DFT results

Na₈SnP₄ in Fd-3m by DFT-r2SCAN => vibrational entropy (50 K) 43 J/(mol K), vibrational entropy (100 K) 147 J/(mol K), vibrational entropy (200 K) 321 J/(mol K), vibrational entropy (298 K) 439 J/(mol K), vibrational entropy (600 K) 659 J/(mol K), vibrational entropy (1000 K) 824 J/(mol K)
IrNi in P4/mmm by DFT-PBEsol => entropy at 298.15 K 65.04 J/(mol K)
AuSnF in C2 by DFT-r2SCAN => energy above hull 70 meV/atom, cohesive energy 3.70 eV/atom, states at Fermi level 0.20 per eV per atom, unenhanced Sommerfeld coefficient 1.41 mJ/(mol K²), density 9.43 g/cm³, formation energy with spin-orbit coupling -1.175 eV/atom
NiRuGe₂ in Pmc2₁ by DFT-r2SCAN => energy above hull 31 meV/atom, cohesive energy 4.95 eV/atom, states at Fermi level 0.14 per eV per atom, unenhanced Sommerfeld coefficient 1.32 mJ/(mol K²), density 9.05 g/cm³
LiBeSb in P63mc by DFT-r2SCAN => vibrational entropy (50 K) 5.7 J/(mol K), vibrational entropy (100 K) 20.4 J/(mol K), vibrational entropy (200 K) 50.4 J/(mol K), vibrational entropy (298 K) 74.1 J/(mol K), vibrational entropy (600 K) 122.1 J/(mol K), vibrational entropy (1000 K) 159.3 J/(mol K)
γ-Si3N4 in Fd-3m by DFT-r2SCAN => vibrational entropy (50 K) 0.0 J/(mol K), vibrational entropy (100 K) 2.8 J/(mol K), vibrational entropy (200 K) 22.4 J/(mol K), vibrational entropy (298 K) 51.1 J/(mol K), vibrational entropy (600 K) 135.1 J/(mol K), vibrational entropy (1000 K) 214.2 J/(mol K); vs observed: Si3N4 (phase not stated): standard entropy = 64.2 J/(mol K) (298.15 K)
Y₂CoGa₃ in Cm by PBEsol+DMFT => electronic heat capacity coefficient γ 13.734 mJ/(mol K²)
pyrochlore LHO (La2Hf2O7) by DFT-r2SCAN => isochoric heat capacity (50 K) 45 J/(mol K), isochoric heat capacity (100 K) 106 J/(mol K), isochoric heat capacity (200 K) 185 J/(mol K), isochoric heat capacity (298 K) 222 J/(mol K), isochoric heat capacity (600 K) 258 J/(mol K), isochoric heat capacity (1000 K) 268 J/(mol K); vs observed: heat capacity = 229.4 J/(mol K) (298.15 K, adiabatic calorimetry)
beta1-NiZn in P4/mmm by r²SCAN, harmonic => ratio of the lowest phonon gap's upper edge to its lower (1 if there is no gap) by r2SCAN 1, zero-point energy by r2SCAN 34.1 meV per atom, vibrational entropy at 298 K by r2SCAN 60.6 J/(mol K)
CaCu₈Sn₃ in P3m1 by DFT-r2SCAN => energy above hull 126 meV/atom, cohesive energy 3.60 eV/atom, states at Fermi level 0.28 per eV per atom, unenhanced Sommerfeld coefficient 8.0 mJ/(mol K²), density 8.09 g/cm³, formation energy with spin-orbit coupling -0.013 eV/atom
TaB2 in I41/amd by DFT-r2SCAN => isochoric heat capacity (50 K) 7.5 J/(mol K), isochoric heat capacity (100 K) 18.6 J/(mol K), isochoric heat capacity (200 K) 35.7 J/(mol K), isochoric heat capacity (298 K) 49.5 J/(mol K), isochoric heat capacity (600 K) 66.6 J/(mol K), isochoric heat capacity (1000 K) 71.7 J/(mol K); vs observed: TaB2 (AlB2 type, P6/mmm): heat capacity = 48.12 J/(mol K)
LaMg2Ni9 in R-3m by DFT-r2SCAN => isochoric heat capacity (50 K) 64 J/(mol K), isochoric heat capacity (100 K) 173 J/(mol K), isochoric heat capacity (200 K) 256 J/(mol K), isochoric heat capacity (298 K) 278 J/(mol K), isochoric heat capacity (600 K) 294 J/(mol K), isochoric heat capacity (1000 K) 298 J/(mol K)